DFT results

## Br2I2Sn [C2/c], at 1.5 GPa
rVV10 results
V/N: 35.8 Å^3/atom

## BiHf4Ni4Sb3 [Pmm2]
rVV10 results
V/N: 21.9 Å^3/atom

## Cu3O [P-31m], at 12 GPa
HISS results
V/N: 10.2 Å^3/atom

## C28H24N2O4S4 [P-1]
r2SCAN+rVV10 results
V/N: 9.9 Å^3/atom
lab value: volume 10.78 Å³/atom (296 K, diffraction)

## Y3RuGe2 [Pnma]
DFT-PBEsol results
V/N: 22.2 Å^3/atom

## Co2Fe [P-1]
DFT-r2SCAN results
V/N: 11.2 Å^3/atom

## ordered InP0.5As0.5 [Pm], +1% isotropic strain within the (100) plane
DFT-r2SCAN results
V/N: 27.4 Å^3/atom

## CuO6Sn2Zn [R3]
MACE-MPA-0 (machine-learned potential) results
V/N: 11.8 Å^3/atom

## RbKCsRhH6 [P3m1]
DFT-r2SCAN results
V/N: 22.9 Å^3/atom

## ordered ZnS0.5Se0.5 [R3m]
Stillinger-Weber (force field) results
V/N: 21.4 Å^3/atom

## cobalt(II) fluorosulfate [P-3]
r2SCAN+U+rVV10 results
V/N: 12.9 Å^3/atom

## PRuSrZn [P4/nmm]
DFT-PBEsol results
V/N: 21.4 Å^3/atom